| crystal | space group | functional | result | experiment |
|---|---|---|---|---|
| Sc5Sb3 | Pnma | r2SCAN | energy above the hull (EAH) 0.0 meV atom⁻¹; cohesive energy 4.45 eV/atom; DOS at the Fermi level 0.61 per eV per atom; bare linear specific-heat coefficient γb 11.44 mJ/(mol K²); calculated density 5.26 g/cm^3; formation energy with SOC -0.971 eV/atom | formation enthalpy -763 kJ/mol, or -0.989 eV per atom (at 298 K, by direct synthesis calorimetry) |
| La5Cu4Zn | P4/mmm | r2SCAN | energy above the hull (EAH) 45 meV atom⁻¹; cohesive energy 3.82 eV/atom; DOS at the Fermi level 0.81 per eV per atom; bare linear specific-heat coefficient γb 19.0 mJ/(mol K²); calculated density 6.82 g/cm^3 | - |
| Pd3BiTe | P2/m | r2SCAN | energy above the hull (EAH) 91 meV atom⁻¹; cohesive energy 3.62 eV/atom; DOS at the Fermi level 0.58 per eV per atom; bare linear specific-heat coefficient γb 6.90 mJ/(mol K²); calculated density 9.98 g/cm^3; formation energy with SOC -0.218 eV/atom | - |
| Mo5MnRh6 | Cmmm | r2SCAN | energy above the hull (EAH) 41 meV atom⁻¹; cohesive energy 5.52 eV/atom; DOS at the Fermi level 0.55 per eV per atom; bare linear specific-heat coefficient γb 15.6 mJ/(mol K²); calculated density 11.08 g/cm^3 | - |
| Zn2Al2Sn | I4/mmm | r2SCAN | energy above the hull (EAH) 135 meV atom⁻¹; cohesive energy 2.54 eV/atom; DOS at the Fermi level 0.38 per eV per atom; bare linear specific-heat coefficient γb 4.50 mJ/(mol K²); calculated density 5.44 g/cm^3; formation energy with SOC 0.137 eV/atom | - |
| Mn2Co2NiPtAl2 | P-4m2 | r2SCAN | energy above the hull (EAH) 8 meV atom⁻¹; cohesive energy 4.78 eV/atom; DOS at the Fermi level 0.21 per eV per atom; bare linear specific-heat coefficient γb 4.00 mJ/(mol K²); calculated density 8.88 g/cm^3; formation energy with SOC -0.593 eV/atom | - |
| Ti6InGa | P-6m2 | r2SCAN | energy above the hull (EAH) 24 meV atom⁻¹; cohesive energy 4.42 eV/atom; DOS at the Fermi level 0.45 per eV per atom; bare linear specific-heat coefficient γb 8.56 mJ/(mol K²); calculated density 5.69 g/cm^3 | - |
| YSnOSe2 | P4/nmm | r²SCAN+rVV10 | energy above the hull (EAH) 34 meV atom⁻¹; cohesive energy 5.14 eV/atom; DOS at the Fermi level 0.12 per eV per atom; bare linear specific-heat coefficient γb 1.40 mJ/(mol K²); calculated density 5.70 g/cm^3; formation energy with SOC -1.926 eV/atom | - |
| NpCuAs2 | P4/nmm | r2SCAN | energy above the hull (EAH) 11 meV atom⁻¹; cohesive energy 4.30 eV/atom; DOS at the Fermi level 0.33 per eV per atom; bare linear specific-heat coefficient γb 3.12 mJ/(mol K²); calculated density 9.69 g/cm^3; formation energy with SOC -0.766 eV/atom | - |
| TlSr4Fe2O9 | Fmm2 | r²SCAN+U | energy above the hull (EAH) 1 meV atom⁻¹; DOS at the Fermi level 0.11 per eV per atom; bare linear specific-heat coefficient γb 4.2 mJ/(mol K²); calculated density 6.15 g/cm^3; formation energy with SOC -2.316 eV/atom | - |
| Co4RuGa5 | P4/mmm | r2SCAN | energy above the hull (EAH) 34 meV atom⁻¹; cohesive energy 4.15 eV/atom; DOS at the Fermi level 0.26 per eV per atom; bare linear specific-heat coefficient γb 6.0 mJ/(mol K²); calculated density 9.41 g/cm^3 | - |
| Sc4RuIn3 | P4/mmm | r2SCAN | energy above the hull (EAH) 6 meV atom⁻¹; cohesive energy 4.30 eV/atom; DOS at the Fermi level 0.40 per eV per atom; bare linear specific-heat coefficient γb 7.60 mJ/(mol K²); calculated density 6.23 g/cm^3 | - |
| CaCo2Si2 | P4/nmm | r2SCAN | energy above the hull (EAH) 99 meV atom⁻¹; cohesive energy 4.62 eV/atom; DOS at the Fermi level 0.58 per eV per atom; bare linear specific-heat coefficient γb 6.85 mJ/(mol K²); calculated density 4.87 g/cm^3 | - |
| LaRhPdSb2 | P4/nmm | r2SCAN | energy above the hull (EAH) 0.0 meV atom⁻¹; cohesive energy 4.70 eV/atom; DOS at the Fermi level 0.40 per eV per atom; bare linear specific-heat coefficient γb 4.70 mJ/(mol K²); calculated density 8.82 g/cm^3; formation energy with SOC -0.985 eV/atom | - |
| La2Ir2Al | Immm | r2SCAN | energy above the hull (EAH) 33 meV atom⁻¹; cohesive energy 5.99 eV/atom; DOS at the Fermi level 0.61 per eV per atom; bare linear specific-heat coefficient γb 7.20 mJ/(mol K²); calculated density 10.23 g/cm^3; formation energy with SOC -0.831 eV/atom | - |
| MgIrSn | P4/nmm | r2SCAN | energy above the hull (EAH) 17 meV atom⁻¹; cohesive energy 4.42 eV/atom; DOS at the Fermi level 0.39 per eV per atom; bare linear specific-heat coefficient γb 2.73 mJ/(mol K²); calculated density 9.50 g/cm^3; formation energy with SOC -0.371 eV/atom | - |
| Ba2ZnOsO6 | Fm-3m | r2SCAN | energy above the hull (EAH) 0.0 meV atom⁻¹; cohesive energy 5.22 eV/atom; DOS at the Fermi level 0.54 per eV per atom; bare linear specific-heat coefficient γb 12.8 mJ/(mol K²); calculated density 7.85 g/cm^3; formation energy with SOC -2.153 eV/atom | - |
| Ca3LaCo8P8 | P4/mmm | r2SCAN | energy above the hull (EAH) 1 meV atom⁻¹; cohesive energy 4.65 eV/atom; DOS at the Fermi level 0.50 per eV per atom; bare linear specific-heat coefficient γb 23.8 mJ/(mol K²); calculated density 5.60 g/cm^3 | - |
| HfBi4 | P4/mcc | r²SCAN+rVV10 | energy above the hull (EAH) 118 meV atom⁻¹; cohesive energy 3.38 eV/atom; DOS at the Fermi level 0.70 per eV per atom; bare linear specific-heat coefficient γb 8.25 mJ/(mol K²); calculated density 11.12 g/cm^3; formation energy with SOC -0.025 eV/atom | - |
| Ba2InGeSe5 | Cmc21 | r²SCAN+rVV10 | energy above the hull (EAH) 99 meV atom⁻¹; cohesive energy 4.06 eV/atom; DOS at the Fermi level 0.24 per eV per atom; bare linear specific-heat coefficient γb 5.13 mJ/(mol K²); calculated density 5.49 g/cm^3 | - |
| Ag5ZnAl2 | Pbam | r2SCAN | energy above the hull (EAH) 26 meV atom⁻¹; cohesive energy 2.91 eV/atom; DOS at the Fermi level 0.22 per eV per atom; bare linear specific-heat coefficient γb 4.08 mJ/(mol K²); calculated density 8.43 g/cm^3 | - |
| Ag2BiTeO6 | R-3 | r2SCAN | energy above the hull (EAH) 77 meV atom⁻¹; cohesive energy 3.50 eV/atom; DOS at the Fermi level 0.44 per eV per atom; bare linear specific-heat coefficient γb 10.3 mJ/(mol K²); calculated density 8.08 g/cm^3; formation energy with SOC -0.709 eV/atom | - |
| Ca4Ir8P7 | P21/m | r2SCAN | energy above the hull (EAH) 0.0 meV atom⁻¹; cohesive energy 5.69 eV/atom; DOS at the Fermi level 0.40 per eV per atom; bare linear specific-heat coefficient γb 18.1 mJ/(mol K²); calculated density 9.94 g/cm^3; formation energy with SOC -0.987 eV/atom | - |
| Sc6Mg2Al | P-3m1 | r2SCAN | energy above the hull (EAH) 113 meV atom⁻¹; cohesive energy 3.50 eV/atom; DOS at the Fermi level 1.04 per eV per atom; bare linear specific-heat coefficient γb 22.05 mJ/(mol K²); calculated density 2.79 g/cm^3 | - |
| Ti3V3Ge5 | C2/m | r2SCAN | energy above the hull (EAH) 0.0 meV atom⁻¹; cohesive energy 4.91 eV/atom; DOS at the Fermi level 0.43 per eV per atom; bare linear specific-heat coefficient γb 11.0 mJ/(mol K²); calculated density 6.74 g/cm^3 | - |
| Ag2ScSn3Te6 | C2/m | r²SCAN+rVV10 | energy above the hull (EAH) 38 meV atom⁻¹; cohesive energy 3.44 eV/atom; DOS at the Fermi level 0.25 per eV per atom; bare linear specific-heat coefficient γb 7.1 mJ/(mol K²); calculated density 6.72 g/cm^3; formation energy with SOC -0.427 eV/atom | - |
| La2Y2CSb2 | I4/mmm | r²SCAN+rVV10 | energy above the hull (EAH) 0.0 meV atom⁻¹; cohesive energy 5.44 eV/atom; DOS at the Fermi level 0.82 per eV per atom; bare linear specific-heat coefficient γb 13.58 mJ/(mol K²); calculated density 6.15 g/cm^3; formation energy with SOC -1.093 eV/atom | - |
| ScCuAuGa | F-43m | r2SCAN | energy above the hull (EAH) 103 meV atom⁻¹; cohesive energy 4.05 eV/atom; DOS at the Fermi level 0.34 per eV per atom; bare linear specific-heat coefficient γb 3.20 mJ/(mol K²); calculated density 9.65 g/cm^3; formation energy with SOC -0.517 eV/atom | - |
| Sn5TeSe5 | C2/m | r²SCAN+rVV10 | energy above the hull (EAH) 82 meV atom⁻¹; cohesive energy 3.38 eV/atom; DOS at the Fermi level 0.42 per eV per atom; bare linear specific-heat coefficient γb 10.9 mJ/(mol K²); calculated density 5.99 g/cm^3; formation energy with SOC -0.345 eV/atom | - |
| Fe5ZnGa2 | I4/mmm | r2SCAN | energy above the hull (EAH) 23 meV atom⁻¹; cohesive energy 3.90 eV/atom; DOS at the Fermi level 0.43 per eV per atom; bare linear specific-heat coefficient γb 8.08 mJ/(mol K²); calculated density 8.06 g/cm^3 | - |
| ScPSe | P4/nmm | r2SCAN | energy above the hull (EAH) 83 meV atom⁻¹; cohesive energy 4.70 eV/atom; DOS at the Fermi level 0.29 per eV per atom; bare linear specific-heat coefficient γb 2.07 mJ/(mol K²); calculated density 4.70 g/cm^3 | - |
| CePdZn | P-62m | r2SCAN | energy above the hull (EAH) 14 meV atom⁻¹; cohesive energy 3.85 eV/atom; DOS at the Fermi level 1.00 per eV per atom; bare linear specific-heat coefficient γb 7.11 mJ/(mol K²); calculated density 8.23 g/cm^3 | - |